r2SCAN+rVV10 predicts that K3SbO4 [P-1] has a self-trapping energy EST of a hole of 1.00 eV and a position of the hole polaron level relative to the valence band edge of 2.43 eV. r2SCAN+rVV10 predicts that ZnAl2Te2Se2 [C2] has a formation energy per atom of -0.74 eV/atom. r2SCAN+U gives KNdMnWO6 [P2_1] (remark: 4f moments left out) a maximum local magnetic moment of 4.17 Bohr magnetons, a μ0M of 0.00 T and a lowest energy among non-FM spin configurations, referenced to FM of -4 meV per magnetic atom. r2SCAN+U+rVV10 gives Fe(SO4)2 [C2/m] an energy per unit area required to peel a layer from the bulk of 20.9 meV/Å², an energy of exfoliation of 41 meV atom⁻¹, an ionisation energy of the monolayer of 9.27 eV and a monolayer electron affinity of 9.11 eV. r2SCAN predicts that MnTa2Si4N9 [P3m1] has a maximum local magnetic moment of 2.32 Bohr magnetons, a μ0M of 0.26 T, a magnitude of the spin polarization at the Fermi level of 71 % and a lowest energy among non-FM spin configurations, referenced to FM of 44 meV per magnetic atom. r2SCAN gives CaTa2Rh3 [P4/mmm] a DOS(EF) of 0.89 per eV per atom. r2SCAN+rVV10 gives AlWO5 [P2_1] (remark: the magnetic order is undecided) a magnetic moment per atom of 0.07 μ_B/atom. r2SCAN+D3(BJ) gives NaLi2BrI2 [I4/mmm] (at 2 gigapascals) a lowest q = 0 optical phonon frequency ν_opt (minus sign if imaginary) of 50.85 1/cm, a mean clamped-ion dielectric constant of 3.626, a static refractive index n(0) averaged over directions of 1.904 and a linear birefringence (e-ray index minus o-ray index) of -0.022. r2SCAN predicts that the (112) surface of ErPdGa2 [Cmcm] has a work function φ of 4.06 eV. r2SCAN gives CaPd3Zn2 [P6/mmm] an energy width ΔE of the hyperbolic window of 0.22 eV and an interband ε2 averaged over 800–2500 nm of 18. r2SCAN gives RuRh4Pt7 [P-3m1] a calculated band gap of 0.00 eV. r2SCAN gives ordered Sr0.5Ca0.5Mg3 [Amm2] a modulus of the calcium nuclear quadrupole coupling e²Qq/h of 0.873 MHz and a Ca NQR frequency ν_NQR (highest line) of 0.182 MHz. optB88-vdW gives VRuSi [I4mm] a formation energy per atom of -0.39 eV/atom. r2SCAN gives Na4Zn3(AsO4)3Cl [P-43n] an average volume per atom of 16.8 A^3/atom. r2SCAN+rVV10 predicts that the Mössbauer hyperfine parameters of 121Sb in CsMg4SbAs2 [P4/mmm] has a Sb IS vs. InSb of 1.71 mm/s, a quadrupolar coupling constant at the Sb nucleus of -2.77 mm/s, a Vzz at the Sb nucleus of 6.32 ×10²¹ V/m² and a (Vxx − Vyy)/Vzz at the Sb site of 0.00. r2SCAN+SOC gives n-type carriers in AgCu2PSe4 [I-42m] (remark: The undoped crystal's own electrons and holes change the coefficient by 10 μV/K or more up to 10¹⁹ per cm³ at 900 K, and the second set's often at heavier doping and lower temperature too. Those values hang on the gap, and on giving electrons and holes the same relaxation time. r2SCAN usually makes a gap too narrow. HSE06 gives these bands a gap of 1.22 eV) a largest ratio of power factor to scattering time at 300 K with a thermopower of at least 100 μV/K in magnitude of 1.2 ×10¹⁰ W/(m K² s) and a largest ratio of power factor to scattering time at 600 K with a thermopower of at least 100 μV/K in magnitude of 15 ×10¹⁰ W/(m K² s). PBEsol gives ordered InAs0.25Sb0.75 [I-42m] a formation energy per atom of -0.10 eV/atom. r2SCAN gives Mo2Ni [I4/mmm] a plasma energy of 6.60 eV, a Fermi velocity vF (rms) of 5.35 ×10⁵ m/s, a bulk resistivity × electron mean free path of 6.68 ×10⁻¹⁶ Ω m², a lowest free-carrier plasma energy of 4.72 eV, a largest principal plasma frequency of 7.37 eV and a resistivity scaling figure of merit ρλ for the best axis of 5.53 ×10⁻¹⁶ Ω m². r2SCAN+U gives Cr2PaMoO8 [C2] an electron effective mass along the b axis of 1.2 m_e, a conduction-band effective mass at 19° from the a axis of 1.4 m_e and an electron effective mass me* at 19° from the (001) normal of 4.3 m_e. r2SCAN predicts that Sc5Ni4Cu [P4/mmm] has an interband imaginary permittivity ε″ at 3 eV of 11 and an interband imaginary permittivity ε″ at 5 eV of 9.3. r2SCAN+rVV10 with HSE06 band edges gives tetragonal TiAl(101) deposited on monoclinic Mg3P2O8(011) (remark: this method failed a lab check: a barrier's change between two metals on one substrate) an electron injection barrier of 2.49 eV and a hole injection barrier of 4.75 eV. r2SCAN+U gives NaPuMoO4(SO4) [I-4] a formation energy per atom of -2.33 eV/atom. r2SCAN predicts that VB (vanadium monoboride) [I4_1/amd] has an average volume per atom of 9.0 A^3/atom. Experimentally, VB (Cmcm) has a volume of 9.43 Å³/atom (diffraction). r2SCAN predicts that Mn2NF [Cmcm] has a formation energy per atom of -1.38 eV/atom. r2SCAN with HSE06 band edges predicts that Be on Ge's site in BeZnGe2As4 [I-4] (site 2b at 0 0 0.5) (remark: further charges may be stable) has an ε(-/0) − Ev of 0.03 eV, an Ec − ε(-/0) of 1.28 eV, an ε(2-/-) − Ev of 0.10 eV and an Ec − ε(2-/-) of 1.20 eV. r2SCAN gives ReRh2 [Cmcm] (+2% (010) biaxial strain, out-of-plane dimension fixed) a lowest q = 0 optical phonon frequency ν_opt (minus sign if imaginary) of 96.02 1/cm. r2SCAN gives CaLaRu2Sn2 [P4mm] a mean Bader atomic volume of calcium of 15.4 Å³, a mean Bader atomic volume of lanthanum of 25.3 Å³, a mean Bader atomic volume of ruthenium of 21.6 Å³ and a mean Bader atomic volume of tin of 31.7 Å³. r2SCAN gives PtIn2 [C2/m] a platinum 5d density of states at the Fermi energy per eV per platinum atom of 0.18, an indium 5s density of states at the Fermi energy per eV per indium atom of 0.077 and an indium 5p density of states at the Fermi energy per eV per indium atom of 0.28. r2SCAN+rVV10 gives C7H10CuO10 [P-1] an energy above the ground-state hull of 136 meV atom⁻¹, a cohesive energy (E_coh) of 4.73 eV/atom and a calculated density of 2.19 g/cm^3. r2SCAN+rVV10 predicts that C16H20O2S [P-1] has an energy above the ground-state hull of 152 meV atom⁻¹, a cohesive energy (E_coh) of 4.73 eV/atom and a calculated density of 1.35 g/cm^3. r2SCAN+U+rVV10 gives KHgMn2Cl8 [P-1] a formation energy per atom of -1.32 eV/atom. r2SCAN+rVV10 predicts that TlSb (thallium antimonide) [C2/m] has a CIE 1976 lightness of 81, an a* coordinate in CIELAB color space of -1, a CIELAB b* (+ yellow, − blue) of -2 and a C* value in CIELAB color space of 2.